Simulation summary

1. orthorhombic BiCuPdSe3 (space group P212121), substitutional Ni impurity at the Cu site (Ni_Cu), in the growth that favours it most: r2SCAN with HSE06 band edges (remark: further charges may be stable) defect formation energy at the valence band maximum (q = +3) 0.51 eV, defect formation energy at the valence band maximum (q = +1) -0.24 eV, defect formation energy at the valence band maximum (q = 0) 0.41 eV, defect formation energy at the valence band maximum (q = -1) 1.29 eV
2. Mg7Se6Te (space group R3m): DFT (r2SCAN) softest optical mode frequency at q = 0 (negative if unstable) 25.43 cm^-1
3. rhombohedral CoNi (space group R-3m): DFT (PBEsol) softest optical mode frequency at q = 0 (negative if unstable) 143.7 cm^-1
4. triclinic C5H5N2NaO4 (space group P-1): r2SCAN+rVV10 electron occupation of the 1s subshell per hydrogen atom 0.6, band center ε_1s − E_VBM of occupied H states -6.57 eV
5. cubic La2Zr2O7 (space group Fd-3m), (211) facet: band alignment in G0W0 (on r2SCAN's bands) (remark: a learned potential puts a cut that couldn't be used 0.40 J/m² lower) E_vac − E_VBM at the G0W0 level 6.77 eV, depth of the G0W0 quasiparticle conduction band edge below the vacuum level 0.76 eV
6. hexagonal Zr4AuC2S (space group P-6m2): DFT (r2SCAN) reflectivity (450 nm) 40 %, reflectivity (550 nm) 40 %, reflectivity (633 nm) 46 %, reflectivity (650 nm) 48 %
7. CuMn5O12 (space group C2/m): r2SCAN+U+rVV10 average volume per atom 10.4 Å³ per atom
8. C6H8Cl2O4Pb2 (space group P21/c): r2SCAN+rVV10 average atomic basin volume of lead from Bader analysis 21.7 Å3, average atomic basin volume of hydrogen from Bader analysis 5.8 Å3, average atomic basin volume of carbon from Bader analysis 6.9 Å3, average atomic basin volume of oxygen from Bader analysis 14.6 Å3, average atomic basin volume of chlorine from Bader analysis 27.8 Å3
9. hexagonal ScAg5 (space group P-62m): DFT (r2SCAN) shear elastic modulus 30.3 GPa, elastic modulus (E) 82.5 GPa, Poisson coefficient 0.36, ρ_calc 9.06 g/cm³, incompressibility K 99.1 GPa, universal anisotropy index A^U 0.44
10. orthorhombic Ba2CdF6 (space group Immm): hybrid DFT (HSE06) calculated band-gap energy 6.83 eV
11. MoSnO4 (space group P213), +1.5% biaxial strain in the (001) plane: r2SCAN+SOC E_strained − E_unstrained 0.967 meV/atom, ⟨σ∥⟩ (tension positive) 0.584 GPa
12. C19H13ClO2 (space group P21): r2SCAN+rVV10 Vzz at the Cl nucleus 34.3 ×10²¹ V/m², asymmetry parameter η of the Cl EFG tensor 0.13, magnitude of the Cl quadrupole coupling constant 67.8 MHz, highest ν_NQR(Cl) 34.0 MHz
13. Ga2GeSe (space group I-42d), at 300 K: DFT (r2SCAN) ω at 50% κph accumulation 47 cm^-1, ω at 90% κph accumulation 110 cm^-1
14. trigonal Cs3Ag2HgF9 (space group P-3m1): DFT (r2SCAN) Fermi-level density of states g(EF) in the presence of SOC 0.09 per eV per atom
15. MgZnSn2As4 (space group I-4), C on As's site, in the growth that favours it most: r2SCAN+rVV10 with HSE06 band edges defect formation energy at the valence band maximum (q = 0) 3.18 eV, defect formation energy at the valence band maximum (q = -1) 3.20 eV
16. orthorhombic MoP2 (space group Cmc21): DFT (r2SCAN) ρ_calc 5.92 g/cm³, formation energy with respect to competing phases -21 meV/atom, atomization energy per atom 4.69 eV/atom, DOS at the Fermi level 0.17 per eV per atom
17. triclinic BaGeB2Se6 (space group P1): DFT (r2SCAN) powder SHG coefficient 31.5 pm/V, maximum second-order NLO coefficient d for co-polarized fundamental and SH waves 52.4 pm/V, Miller's delta 0.161 pm/V
18. rhombohedral Zn17Ga2 (space group R-3m): DFT (r2SCAN) L* (CIELAB colour) 93, CIELAB a* -1, yellowness (b*) -1, CIELAB chroma 1
19. tetragonal Sc4RhPd3 (space group P4/mmm), (110) facet, 9.1 Å film: r2SCAN+SOC calculated band-gap energy 0.00 eV
20. RbInP (space group C2/m): G0W0 with spin-orbit coupling calculated band-gap energy 1.35 eV
21. rhombohedral K2AcNp3O12 (space group R-3m): DFT (r2SCAN) net magnetization 0.11 μB per atom
22. orthorhombic Sc3BO6 (space group Cmc21): DFT (r2SCAN) (remark: signs depend on the cell's orientation) electro-optic tensor element r23 -2.12 pm/V, electro-optic tensor element r13 -1.23 pm/V, electro-optic tensor element r42 -0.86 pm/V, electro-optic tensor element r51 -0.83 pm/V, electro-optic tensor element r33 0.52 pm/V
23. monoclinic Cs2Y2UTe6 (space group C2/m): r2SCAN+rVV10 net magnetization 0.00 μB per atom
24. cubic FeZn7 (space group Fm-3m): DFT (PBEsol) net magnetization 0.22 μB per atom
25. Cs3Bi2Cu3S6 (space group C2/m): DFT (r2SCAN) calculated band-gap energy 0.22 eV
26. orthorhombic CsCN (space group Pmmn): DFT (r2SCAN) (remark: doubtful) harmonic mean of the directional hole effective masses 2.382 m₀
27. hexagonal PbAt2 (space group P63mc): DFT (LDA) average electron effective mass 0.17 m₀
28. triclinic GaAsS3Se (space group P1), neutral As monovacancy (V_As), 36-atom cell: DFT (PBEsol) net spin magnetic moment per cell 1 μB, maximum local spin moment 0.140 μB
29. monoclinic Y2CoRhO6 (space group P21/c): r2SCAN+U electron occupation of the 2p subshell per oxygen atom 4.9, band center ε_2p − E_VBM of occupied O states -3.64 eV
30. monoclinic NiWO4: hybrid DFT (HSE06) calculated band-gap energy 3.91 eV; vs experimental value: band gap 3.0 eV (monoclinic wolframite, powder, 300 K, optical absorption)
31. monoclinic IrSi3P3 (space group P21): r2SCAN shifted to the HSE06 gap calculated E_onset − Eg 0.29 eV, photon energy hν at the 10 per micron onset of direct absorption 2.57 eV, optical absorption coefficient for vertical transitions at a wavelength of 589 nm 0.00 per μm, theoretical maximum power conversion efficiency of a 0.5 μm thick solar cell from direct absorption 13.9 %
32. monoclinic La8NiAg2 (space group C2/m): DFT (r2SCAN) lanthanum 5d density of states at the Fermi energy per eV per lanthanum atom 0.86, lanthanum 4f density of states at the Fermi energy per eV per lanthanum atom 0.10, nickel 3d density of states at the Fermi energy per eV per nickel atom 0.48, silver 4d density of states at the Fermi energy per eV per silver atom 0.043